First-principles data

Calculations on cubic Bi [#229] with r2SCAN meta-GGA yield a density of states within about 0.2 eV of the Fermi energy of 0.637 states/eV per atom and an avg. Fermi velocity v_F of 13.86 10⁵ m/s. With r2SCAN meta-GGA, we obtain for trigonal Li2 S2 Zn1 [#156] an electron mass m* in the basal (ab) plane of 0.22 m_0 and an electron effective mass along the c axis of 0.35 m_0. Calculations on orthorhombic Al1 As2 B3 N2 [#35] with GGA-PBEsol yield an average volume per atom of 11 Å³ per atom. With HSE06 hybrid DFT, we obtain for delafossite AgFeO2 [#166] a calculated band gap of 2.4 eV. Experimentally, it has an optical gap of 1.82 eV (3-layer polytype, powder, diffuse reflectance). Calculations on triclinic Ir2 Rh1 Se8 [#2] with vdW-DF-C09 yield a density of states within about 0.4 eV of the Fermi energy of 0.361 states/eV per atom. Calculations on monoclinic Nb2 Te3 [#12] with r2SCAN+rVV10 yield an elastic tensor component C44 of 50.0 GPa, an elastic tensor component C55 of 28.1 GPa, an elastic tensor component C66 of 47.2 GPa, an elastic tensor component C15 of -14.6 GPa, an elastic tensor component C25 of -14.8 GPa and an elastic tensor component C35 of -26.9 GPa. With r2SCAN meta-GGA, we obtain for rhombohedral O6 Sb1 Sc1 Zn2 [#146] an electron band mass of 0.35 m_0. With rSCAN, we obtain for tetragonal Au1 Mn1 Nb1 Ti1 [#99] a net magnetization of 0.7 μB/atom. Calculations on triclinic C15H13ClNO2PSe [#2] with r2SCAN+rVV10 yield an energy above hull (E_hull) of 228 meV/atom, a cohesive energy of the solid of 4.99 eV/atom and a mass per unit volume of 1.71 g/cc. Calculations on monoclinic Br6 K1 Rb2 Sc1 [#14] with r2SCAN+rVV10 shifted to the HSE06 gap yield a long-wavelength limit of the optical refractive index n_∞ of 1.73, an optical dielectric constant of 2.99, an index of refraction n for 589 nm light of 1.77, a long-wavelength birefringence of 0.005, a birefringence Δn at 589 nm of 0.006 and an Abbe's number of 28. With r2SCAN+rVV10, we obtain for C15H18BrNO3 [P21] a N 2p orbital occupancy per atom of 1.9, an occupied N 2p band centre relative to the VBM of -7.87 eV, a Br 4p orbital occupancy per atom of 5.0 and an occupied Br 4p band centre relative to the VBM of -2.05 eV. With PET-OMat-S+D3(BJ) (machine-learned potential), we obtain for SrThBr6 [R-3] (-1% biaxial strain in the (0001) plane) a strain energy of 0.546 meV/atom and a mean in-plane stress σ_∥ (positive = tensile) of -0.253 GPa.